formula  symmetry  functional  total (electronic + ionic) dielectric constant  measured
BaB5O7F3  Cmc21  r²SCAN  4.8  -
sphalerite (ZnS)  -  r2SCAN+D3  8.3  static permittivity 8.9 (300 K, oscillator fit to infrared reflectivity)